## SrMgF4 (space group Cmc21)
a hybrid's calculation of manganese's light (HSE06 ΔSCF on r2SCAN+U's structure, scaled to measurement) results
photon energy of Mn(II) emission: 1.983 eV

## LaAg₂GaSn intermetallic (space group P4/nmm, tetragonal)
DFT-r2SCAN results
La 5d electron count per atom (filled states): 2.1
lanthanum 5d band centre (filled states only, Fermi level at zero): -2.04 eV
La 4f electron count per atom (filled states): 0.1
lanthanum 4f band centre (filled states only, Fermi level at zero): -1.42 eV
Ag 4d electron count per atom (filled states): 9.7
silver 4d band centre (filled states only, Fermi level at zero): -5.29 eV

## LaTiN2 (space group Pmmn), (101) surface
DFT-r2SCAN results
surface energy per unit area: 1.4 J m-2

## Na₂CuV₂O₄F₆·2H₂O (space group P2₁/c, monoclinic)
DFT-r2SCAN results
magnetisation μ_0M: 0.054 T